Computed values

Measurements on Gd2Ge2O7 (P1) find a volume of 13.02 Å³/atom (diffraction). r2SCAN predicts that Gd₂Ge₂O₇ (gadolinium pyrogermanate) (space group P1) has a volume per atom of 13.0 Å³/atom.

r2SCAN gives MgGaAsPo (space group R3m) a volume per atom of 29.0 Å³/atom.